[r²SCAN] MgZnF4 (space group #14): mean atomic volume = 11.2 Å3/atom
[GGA-PBE] Ag2BaSe2 (space group P-3m1): mean atomic volume = 27.1 Å3/atom
[GGA-PBEsol] BeZnS2 (space group #115), -2.4% [001] uniaxial strain: mean atomic volume = 16.4 Å3/atom
[PET-MAD-S 1.6 (machine-learned potential)] Mg2Si (space group Fm-3m), -0.8% uniaxial strain along [111]: mean atomic volume = 21.0 Å3/atom [experiment: unstrained Mg2Si (Fm-3m): volume 21.22 Å³/atom (diffraction)]
[r²SCAN] IrRhCu6 (space group #187): mean atomic volume = 12.2 Å3/atom
[r2SCAN+rVV10] hexagonal TiB2: mean atomic volume = 8.5 Å3/atom [experiment: volume 8.59 Å³/atom (diffraction)]
[HSE06] Sr2AlSbO6 (space group #123): mean atomic volume = 11.8 Å3/atom
[r²SCAN] La2MnN3 (space group #71): mean atomic volume = 15.2 Å3/atom
[GGA-PBE] BaYAu2Ge2 (space group #187): mean atomic volume = 24.7 Å3/atom
[PET-OMat-S (machine-learned potential)] Li (space group #229), under biaxial strain of -0.75% in the (111) plane: mean atomic volume = 19.9 Å3/atom [experiment: unstrained Li (Im-3m): volume 21.05 Å³/atom (20 K, diffraction)]
[SCAN] Ba2LaIrO6 (space group #148): mean atomic volume = 15.7 Å3/atom
[r2SCAN+rVV10] AlBr3 (space group #12): mean atomic volume = 26.9 Å3/atom [experiment: AlBr3 (P21/c): volume 33.86 Å³/atom (diffraction)]
[r²SCAN] NbFeRh2 (space group #123): mean atomic volume = 14.5 Å3/atom
[GGA-PBE] MgCuAlAs2 (space group #156): mean atomic volume = 19.0 Å3/atom
[GGA-PBEsol] α-MgH2, at a pressure of 7.5 GPa: mean atomic volume = 8.9 Å3/atom [experiment: MgH2 (P42/mnm) at ambient pressure: volume 10.27 Å³/atom (diffraction)]
[r²SCAN] AlB2-type VB2 (space group #191), at a pressure of 10 GPa: mean atomic volume = 7.5 Å3/atom [experiment: VB2 (P6/mmm) at ambient pressure: volume 7.82 Å³/atom (diffraction)]